SrLaAgCu (space group F-43m) | PET-OMat-S (machine-learned potential) | volume: 27 Å³/atom
Co5Pd3 (space group Pmm2) | DFT-PBEsol | volume: 12 Å³/atom
Sc5Ge3 (space group P6_3/mcm), ε_biax = +3% in the (0001) plane | DFT-PBEsol | volume: 20 Å³/atom
Ca5Rh19P12 (space group P-62m) | DFT-r2SCAN | volume: 15 Å³/atom; vs experiment: volume 14.81 Å³/atom (diffraction)
InAl3P4 (space group Amm2) | DFT-PBEsol | volume: 22 Å³/atom
KRuF6 (space group R-3) | PET-OMat-S (machine-learned potential) | volume: 16 Å³/atom
RbLiMgSe2 (space group I-4m2) | DFT-PBEsol | volume: 26 Å³/atom
RbSm(CO3)2 (space group C2/c) | DFT-r2SCAN | volume: 14 Å³/atom
C6H14N4O2 (space group C2/c) | r2SCAN+rVV10 | volume: 8 Å³/atom; vs experiment: volume 8.24 Å³/atom (297 K, diffraction)
Sc3AlN4 (space group Pm-3m), +3% biaxial strain in the (001) plane | DFT-r2SCAN | volume: 11 Å³/atom
La3SnN (space group Pm-3m) | r2SCAN+rVV10 | volume: 26 Å³/atom
Ba3As2P4N8O6 (space group P-1), +2.4% strain applied along the [001] axis | MACE-MPA-0 (machine-learned potential) | volume: 14 Å³/atom
Nb3SnS5Se3 (space group P3m1), at 1 GPa | rev-vdW-DF2 | volume: 21 Å³/atom
BaPdO3 (space group Pm-3m) | LAK | volume: 14 Å³/atom
AuNiO2 (space group R-3m) | DFT-r2SCAN | volume: 11 Å³/atom
TaNiCo4 (space group F-43m) | DFT-r2SCAN | volume: 12 Å³/atom
AlB3As4 (space group R3m), at p = 20 GPa | DFT-PBEsol | volume: 14 Å³/atom
Ta2Cr3Ga (space group R-3m) | DFT-r2SCAN | volume: 14 Å³/atom
Pd2Ge3 (space group P6_3/mmc) | DFT-HSE06 | volume: 17 Å³/atom
Cu3TaS3Te (space group R3m) | MACE-MPA-0 (machine-learned potential) | volume: 23 Å³/atom